cubic perovskite NaNbO3 | r²SCAN | enthalpy of formation -2.71 eV/atom; vs observed: NaNbO3 (orthorhombic perovskite, Pbcm): formation enthalpy -1299 kJ/mol, or -2.692 eV/atom (powder, 298 K, oxide melt solution calorimetry with thermochemical cycle)